HSE06 hybrid DFT gives UGaCl6 [C2/m] a calculated Eg^dir of 2.26 eV.
r2SCAN meta-GGA gives Ir3RhNb2 [Cmmm] an absorption cross section per unit volume of a small sphere in water from 400 to 700 nm of 6.6 μm²/μm³ and an absorption cross section per unit volume of a small sphere in water from 700 to 1350 nm of 2.7 μm²/μm³.
r2SCAN+rVV10 gives elpasolite cesium sodium indium chloride an electron effective mass for density of states calculations of 0.47 mₑ, an effective density of states in the conduction band at room temperature of 8e+18 cm⁻³, an energy separation to the next conduction band of 3.01 eV, an effective hole mass of 2.4 mₑ, a hole density-of-states effective mass of 8.6 mₑ and a NV (300 K) of 6.3e+20 cm⁻³.
r2SCAN meta-GGA gives Co4Fe3Mn [Im-3m] a mean net atomic charge of Mn from Bader analysis of 0.46 e, a mean net atomic charge of Fe from Bader analysis of 0.27 e and a mean net atomic charge of Co from Bader analysis of -0.31 e.
r2SCAN meta-GGA predicts that IrCo2Nb [P4/mmm] has an absorption cross section per unit volume of a small sphere in water from 400 to 700 nm of 6.5 μm²/μm³ and an absorption cross section per unit volume of a small sphere in water from 700 to 1350 nm of 2.3 μm²/μm³.
r2SCAN meta-GGA predicts that SnCu3Ba4O9 [Pm-3n] has an ω_max of 687 cm^-1, an arithmetic mean of the phonon frequencies of 261 cm^-1, a Debye temperature θD from the average phonon frequency of 500 K, a widest phononic band gap of 55 cm^-1, a ZPE of 48.5 meV per atom and a constant-volume specific heat (Cv, 298 K) of 0.363 J/g·K.
HSE06 hybrid DFT gives K3Nd(C2O4)3·3H2O [P-1] (remark: 4f levels left out) a calculated Eg^dir of 4.96 eV.
r2SCAN+rVV10 gives CuAsCl [R-3m] an exfoliation energy per unit area of 16.6 meV/Å^2, an exfoliation energy E_exf of 32 meV per atom, a monolayer ionization potential of 6.16 eV, a monolayer electron affinity χ of 5.48 eV and a geometric thickness of one layer (without vdW radii) of 7.76 angstrom.
r2SCAN+U gives NiTlLiF6 [P42nm] an average nickel spin moment with its induced spin polarisation included of 2 Bohr magnetons.
HSE06 hybrid DFT gives AuSr2Sb [Fm-3m] a calculated band-gap energy of 0.85 eV.
r2SCAN meta-GGA predicts that PdSb on CdS(10-10) has a γ_int of 0.59 J/m2.
WC gives Nb5B6 [Cmmm] (uniaxial [010] strain of +1.5%) a D(E) averaged from about 0.4 eV below to about 0.4 eV above EF of 0.301 states/eV per atom.
r2SCAN meta-GGA gives AlLa4 [I4/m] an imaginary part of the interband dielectric function at 0.5 eV of 89, an imaginary part of the interband dielectric function at 0.75 eV of 72, an imaginary part of the interband dielectric function at 1 eV of 59, an imaginary part of the interband dielectric function at 1.25 eV of 49, an imaginary part of the interband dielectric function at 1.5 eV of 40 and an imaginary part of the interband dielectric function at 2 eV of 25.
r2SCAN meta-GGA gives Zn8AgMg3 [R3m] an Ag 4d partial density of states at the Fermi level per eV per Ag atom of 0.038 and a Zn 3d partial density of states at the Fermi level per eV per Zn atom of 0.006.
HSE06 hybrid DFT predicts that RuZrLiSb [F-43m] has a calculated band-gap energy of 1.90 eV.
r2SCAN+rVV10 shifted to the HSE06 gap gives KIrHCl6 [P1] a static refractive index n(0) of 2.09, an electronic dielectric constant of 4.38, a Δn (long-wavelength limit) of 0.449, a birefringence at a wavelength of 589 nm of 0.679 and a direct absorption onset at α = 1 μm⁻¹ of 1.84 eV.
r2SCAN+rVV10 predicts that PdAs2(100) [Pa-3] grown on LaOF(100) [P4/nmm] (remark: this method failed a lab check: work of separation) has an interface separation energy of 0.781 J/m2.
r2SCAN+rVV10 predicts that LaGaSe2 [P21/m] has a hole effective mass along b of 0.20 mₑ, an effective mass of holes in the a direction of 0.24 mₑ and a hole effective mass along the c axis of 1.4 mₑ.
r2SCAN + SOC gives C6H6AgClN4O4 [P-1] a hole-band spin splitting of 0.00 meV, a linear spin-splitting coefficient for holes of 0.00 eV Å, a spin-orbit-induced spin splitting in the conduction band of 0.00 meV and a spin-splitting coefficient α for conduction electrons of 0.00 eV Å.
r2SCAN meta-GGA predicts that Zn2La3 [I4/mmm] has a 11 component of the elastic stiffness tensor in Voigt notation of 65.9 GPa, a 12 component of the elastic stiffness tensor in Voigt notation of 27.8 GPa, a 13 component of the elastic stiffness tensor in Voigt notation of 27.8 GPa, a 33 component of the elastic stiffness tensor in Voigt notation of 50.2 GPa, a 44 component of the elastic stiffness tensor in Voigt notation of 32.4 GPa and a 66 component of the elastic stiffness tensor in Voigt notation of 28.4 GPa.
PET-OMAD-S (machine-learned potential) gives 4H-zinc sulfide [P63mc] (uniaxial [0001] strain of +0.8%) an E(ε) − E(0) of 0.461 meV per atom and a uniaxial stress (tension positive) of 0.971 GPa.
HSE06 hybrid DFT gives Ba4SiBr4 [C2/m] a calculated Eg^dir of 1.08 eV and a calculated electronic band gap Eg with SOC included of 1.01 eV.
HSE06 hybrid DFT gives CsH3SSe [Cm] a formation energy per atom of -0.48 eV atom⁻¹.
r2SCAN meta-GGA predicts that WSi2 [Fddd] has a mean atomic volume of 13.4 Å^3/atom. In the lab, WSi2 (I4/mmm) shows a volume of 13.48 Å³/atom (diffraction).
r2SCAN meta-GGA predicts that GaMo3C2 [R-3m] has a magnetization M of 0.00 μB per atom.
HSE06 hybrid DFT gives a tungsten dopant on a niobium site in Nb4SnBa6O18 [R-3m] (6c site (0, 0, 0.45)) (remark: further charges may be stable) a transition level ε(+/0) measured from the VBM of 3.98 eV and a donor ionization energy (+/0) of 0.79 eV.
r2SCAN+rVV10 predicts that C20H20I2N8 [P-1] has an energy above hull (E_hull) of 294 meV per atom, an atomisation energy per atom of 4.79 eV atom⁻¹, a D_calc of 1.93 g cm⁻³ and a spin-orbit-corrected formation energy per atom of 0.053 eV atom⁻¹.
r2SCAN+rVV10 predicts that the Si(100) [Fd-3m]/ZnGeAs2(100) [I-42d] interface, lattice match 2 (remark: this method missed its lab check) has a VBO (Si − ZnGeAs2) of -0.50 eV and a CBO (Si − ZnGeAs2) of -0.35 eV.
r2SCAN meta-GGA gives Rh5CsS8 [C2/m] a rigidity modulus of 37 GPa and an E of 96 GPa.
r2SCAN with HSE06 band edges gives Fe on La's site in hexagonal La2O3 [P-3m1] (remark: further charges may be stable) an acceptor ionization energy (0/-) of 3.32 eV, a transition level ε(0/-) measured down from the CBM of 1.97 eV, a transition level ε(-/2-) measured from the VBM of 4.36 eV, a transition level ε(-/2-) measured down from the CBM of 0.92 eV, a transition level ε(2-/3-) measured from the VBM of 4.96 eV and a transition level ε(2-/3-) measured down from the CBM of 0.33 eV.
r2SCAN shifted to the HSE06 gap predicts that RbTlHg2F8 [P2/m] has a refractive index for 589 nm light polarised parallel to the b-axis of 1.63, a n (λ = 589 nm, E at 36° to a) of 1.66 and a refractive index at 589 nm at 42° to the c axis of 1.73.
PBEsol+DMFT predicts that NiO (nickel oxide) [R-3m] (uniaxial [1-100] strain of +0.75%) has a calculated band-gap energy of 4.58 eV. In experiments on unstrained NiO (R-3m), the band gap is 4.0 eV (powder, O K-edge x-ray emission and absorption).